DFT results

KNa2Ag2Cl5 [I4/mmm, #139] was studied in DFT (PBEsol), where its calculated direct gap E_g^dir equals 2.77 eV. Within r²SCAN+U, Na3CrF6 (sodium hexafluorochromate(III)) [R-3, #148] is found to have an atomic volume of 12.6 Å^3/atom. Experimentally, Na3CrF6 (P21/c) has a volume of 12.39 Å³/atom (diffraction).